First-principles data

CdSbBr2 [P-3m1]
functional: r²SCAN+D4, averaged at 300 K
mean hole mass: 0.37 mₑ

AlBNP [P3m1], -0.5% uniaxial strain along [1-100]
functional: PET-MAD-S 1.6+D3(BJ) (machine-learned potential)
volume: 11.3 Å³ per atom

BaBeGeO4 [Cm]
functional: HSE06
calculated least direct gap: 5.88 eV

CoNiAl2 [P4/mmm]
functional: r²SCAN
formation energy: -0.61 eV per atom

α-germanium selenide
functional: rev-vdW-DF2
lattice constant a: 10.97 Å
lattice constant b: 3.884 Å
lattice constant c: 4.390 Å
density: 5.381 g/cm³
mean distance to the nearest neighbour: 2.589 Å
mean spacing of the layers: 5.488 Å
lab value: a = 10.82, b = 3.85, c = 4.4 Å (diffraction, on the paper's own axes), density 5.6 g/cm³

zinc-blende InP [F-43m], at 6 GPa
functional: PBEsol+D3(BJ)
calculated band gap: 1.19 eV
lab value: InP (F-43m) at ambient pressure: band gap 1.35 eV (300 K)

Pb4AlSb3O13 [R3m]
functional: DD-r²SCANH with spin-orbit coupling
excess of the least direct gap over the band gap by DD-r2SCANH: 0.75 eV

Bi2O2(C4O4) [C2/m]
functional: r²SCAN+rVV10
lowest optical vibration: 51 cm⁻¹
highest vibration at Γ, with the longitudinal shift: 1812 cm⁻¹
total width of the hyperbolic ranges: 491 cm⁻¹
lowest polar vibration: 90 cm⁻¹

Tl2SnAs2O6 [P-3m1]
functional: r²SCAN+rVV10
density: 7.04 g/cm³
energy above competing phases: 10 meV/atom
cohesive energy: 4.22 eV/atom

Al2Te5 [C2/m]
functional: r²SCAN, averaged at 300 K
mean hole mass: 0.46 mₑ

Al5PAs4 [R3m]
functional: GGA-PBEsol
static dielectric constant: 11.3

beta-silicon nitride, starting from the P63 structure
functional: r²SCAN
volume: 10.4 Å³ per atom
lab value: volume 10.39 Å³/atom (150 K, diffraction)